Simulation summary

| compound | symmetry | system | functional | remark | result | expt. |
|---|---|---|---|---|---|---|
| Cu2InAlS4 | I-42m | - | r2SCAN meta-GGA | - | lowest optical phonon at the zone centre (negative if imaginary) 73.70 cm⁻¹ | - |
| C₂F₄ | #14 | - | rev-vdW-DF2 | - | density 2.14 g/cm³; energy above competing phases 391 meV/atom | - |
| Co4NiRhIr2 | P4/mmm | - | r²SCAN+SOC | - | magnetic anisotropy constant 21.5 MJ/m³; magnetic anisotropy energy 2.7 meV per magnetic atom; magnetic anisotropy field 39 T; magnetic hardness parameter 3.77; bound on the energy product 379 kJ/m³; spin magnetisation 1.38 T | - |
| BaAg₂Bi₂ | #139 | - | r²SCAN+rVV10 | - | unscreened plasma energy of free electrons 3.13 eV; least unscreened plasma energy over polarisations 3.06 eV; lowest plasmon 10.53 eV; sunlight absorbed by an opaque piece 53 %; daylight through a 10 nm film 33 %; width of hyperbolic range 0.00 eV | - |
| CaMoO₃ | #11 | - | r²SCAN+rVV10 | - | volume 11.2 Å³ per atom | CaMoO3 (Pnma): volume = 11.84 Å³/atom (diffraction) |
| amorphous Al₀.₈Y₀.₂O₁.₅ | - | - | r²SCAN with HSE06's shift | a learned potential made the glass | calculated Tauc gap 5.669 eV; refractive index at 633 nm 1.730 | - |
| Na16In4SiTe12 | I23 | - | HSE06 hybrid DFT | - | magnetic moment 0.00 μB per atom | - |
| In2VBr4 | Pbam | - | r²SCAN+U+rVV10 | - | energy above hull 23 meV/atom; density 4.79 g/cm³ | - |
| La₃Ru₂Ga₄ | #12 | - | r2SCAN meta-GGA | - | elastic constant (C46) 17.6 GPa | - |
| RbAgI4 | C2/m | - | r²SCAN+rVV10 | - | nearest neighbours (Ag–I) 2.71 Å; nearest neighbours (I–I) 2.81 Å; nearest neighbours (Rb–I) 3.60 Å | - |
| SbF3 | R-3 | - | r²SCAN+rVV10 | - | formation energy -2.43 eV per atom | SbF3 (orthorhombic, Ama2): formation enthalpy = -915.5 kJ/mol, or -2.372 eV/atom (298 K) |
| Sn2SeS3 | Cm | - | r²SCAN+rVV10 | - | bulk over shear modulus 1.59; longitudinal sound speed 3.64 km/s; transverse sound speed 2.13 km/s; mean sound speed 2.37 km/s; Debye temperature 244 K; minimum lattice thermal conductivity 0.53 W/(m K) | - |
| Y₃Pt₂Sn₄ | #12 | - | r2SCAN meta-GGA | - | states at Fermi level with spin-orbit coupling 0.43 per eV per atom | - |
| Gd₃Si₅/Si(110) interface, with As segregated at the interface | - | - | r2SCAN meta-GGA | - | interface energy 0.80 J/m² | - |
| amorphous Si₀.₅₄Li₀.₃Al₀.₁₆O₁.₄₇ | - | - | r²SCAN+rVV10 | a learned potential made the glass; this method failed its lab check; its conductivities tend to be low | Allen-Feldman thermal conductivity (100 K) 0.477 W/(m K); Allen-Feldman thermal conductivity (150 K) 0.685 W/(m K); Allen-Feldman thermal conductivity (200 K) 0.832 W/(m K); Allen-Feldman thermal conductivity (250 K) 0.938 W/(m K); Allen-Feldman thermal conductivity (400 K) 1.12 W/(m K); Allen-Feldman thermal conductivity (500 K) 1.18 W/(m K) | - |
| AcCr(PO₄)₂ | #147 | - | HSE06 hybrid DFT | - | calculated least direct gap 5.44 eV; calculated band gap with spin-orbit coupling 5.38 eV | - |
| Sr4SSe3 | P4/mmm | - | DFT-LDA | - | lowest optical phonon at the zone centre (negative if imaginary) 50.34 cm⁻¹ | - |
| Cs2AgSb | Cmcm | - | r²SCAN+rVV10 | - | calculated least direct gap 1.42 eV; calculated band gap with spin-orbit coupling 1.35 eV | - |
| Mg₂Pd₂₁P₆ | #225 | - | r2SCAN meta-GGA | - | absorption of a small sphere in water (400 to 700 nm) 21 μm²/μm³; absorption of a small sphere in water (700 to 1350 nm) 4.4 μm²/μm³ | - |
| Sr₂Ru₇B₈ | #84 | - | r2SCAN meta-GGA | - | elastic constant (C11) 367 GPa; elastic constant (C12) 133 GPa; elastic constant (C13) 133 GPa; elastic constant (C33) 317 GPa; elastic constant (C44) 111 GPa; elastic constant (C66) 120 GPa | - |
| Sr₃CaO₄ | #221 | - | r2SCAN meta-GGA | - | highest polar longitudinal frequency 494 cm-1 | - |
| GaAlSb₂ | #115 | - | r²SCAN+SOC | The undoped crystal's own electrons and holes change the coefficient by 10 μV/K or more up to 10¹⁸ per cm³ at 600 K and up to 10¹⁹ at 900 K, and the second set's often at heavier doping and lower temperature too. Those values hang on the gap, and on giving electrons and holes the same relaxation time. r2SCAN usually makes a gap too narrow. HSE06 gives these bands a gap of 0.86 eV | undoped conductivity over relaxation time (a, 300 K) 2.8e-05 ×10¹⁸ per Ω m s; undoped conductivity over relaxation time (a, 600 K) 0.018 ×10¹⁸ per Ω m s; undoped conductivity over relaxation time (a, 900 K) 0.21 ×10¹⁸ per Ω m s; undoped conductivity over relaxation time (c, 300 K) 2.8e-05 ×10¹⁸ per Ω m s; undoped conductivity over relaxation time (c, 600 K) 0.018 ×10¹⁸ per Ω m s; undoped conductivity over relaxation time (c, 900 K) 0.20 ×10¹⁸ per Ω m s | - |
| SrCuSeF | P4/nmm | interstitial H | r²SCAN with HSE06 band edges | - | transition level above valence band (+1/0) 0.84 eV; transition level below conduction band (+1/0) 1.65 eV; transition level above valence band (0/-1) 1.47 eV; transition level below conduction band (0/-1) 1.02 eV | - |
| Sr₂ScO₃Cl | #129 | - | r²SCAN shifted to the HSE06 gap | - | refractive index at 589 nm (across c) 1.88; refractive index at 589 nm (along c) 1.90 | - |
| K₂Cd₃Ge₂S₈ | #5 | - | r²SCAN+rVV10 | - | electron mass (at 14° from [101]) 0.25 m_e; electron mass (at 13° from [10−1]) 0.31 m_e; electron mass (along b) 0.42 m_e | - |
| RaGe₇P₁₂ | #148 | - | r2SCAN meta-GGA | - | formation energy -0.22 eV per atom | - |
| Ca₂InAlF₈ | #10 | - | r2SCAN meta-GGA | - | electrons per atom (filled shells, F 2p) 5.7; band centre from the valence band top (filled shells, F 2p) -5.24 eV | - |
| Zr₂ReIn | #123 | - | r2SCAN meta-GGA | - | volume 20.0 Å³ per atom | - |
| Ba6RhO2 | C2/m | - | r²SCAN+rVV10 | metallic, and in good metals electrons carry most of the heat | bulk over shear modulus 1.75; longitudinal sound speed 2.16 km/s; transverse sound speed 1.23 km/s; mean sound speed 1.37 km/s; Debye temperature 116 K; minimum lattice thermal conductivity 0.21 W/(m K) | - |
| SrPTe₃ | #14 | - | r²SCAN+rVV10 shifted to the HSE06 gap | - | refractive index at 589 nm (at 9° from a) 3.65; refractive index at 589 nm (along b) 3.82; refractive index at 589 nm (nearly perpendicular to the ab plane) 4.00 | - |
| LaGeTe₃ | #14 | - | HSE06 hybrid DFT | - | calculated band gap 1.41 eV | - |
| Sr₂Ni₄ZnSb₃ | #115 | - | r2SCAN meta-GGA | - | density 7.09 g/cm³ | - |